We ran PET-OMat-S (machine-learned potential) on CdPb4S2Se3 (#166) and found that its bulk modulus B is 49 GPa.
When FeMnF5 (#15) is calculated with r²SCAN+U, the bulk modulus B is 83 GPa.
We ran r2SCAN on GaYSi (#109) and found that its bulk modulus B is 94 GPa.
We ran r2SCAN on MoYF6 (#148) and found that its bulk modulus B is 5 GPa.
When Co2Ba2OSe2F2 (#139) is calculated with PBEsol, the bulk modulus B is 73 GPa.
We ran PBEsol on Fe10Mo2Tb (#71) and found that its bulk modulus B is 174 GPa.
When Cu2CaO3 (#65) is calculated with HSE06, the bulk modulus B is 115 GPa.
When cubic Laves phase Ir2Sr is calculated with r2SCAN, the bulk modulus B is 160 GPa. When it is measured, the bulk modulus is 148.7 GPa (cubic Laves phase C15 (MgCu2 type)).
We ran r2SCAN on AgCuSr3 (#12) and found that its bulk modulus B is 18 GPa.
We ran revTPSS on hafnium germanate (#88) and found that its bulk modulus B is 234 GPa. Experimentally, it has a bulk modulus of 242 GPa.
When orthorhombic perovskite VNaF3 is calculated with r²SCAN+U, the bulk modulus B is 73 GPa.
When double perovskite UMgSr2O6 is calculated with r2SCAN, the bulk modulus B is 120 GPa.
We ran PBE+D3 on rhodochrosite (manganese carbonate) (#167) (remark: D3 may have made this false) and found that its bulk modulus B is 105 GPa. Measurements on it find a bulk modulus of 107 GPa (calcite structure, powder, 300 K, high-pressure energy-dispersive XRD).
We ran r2SCAN on ordered Ca3Ga0.5Al0.5 (#139) and found that its bulk modulus B is 25 GPa.
We ran r2SCAN on Pt6SrP2 (#205) and found that its bulk modulus B is 183 GPa.
We ran r2SCAN on YGe2 (#65) and found that its bulk modulus B is 76 GPa.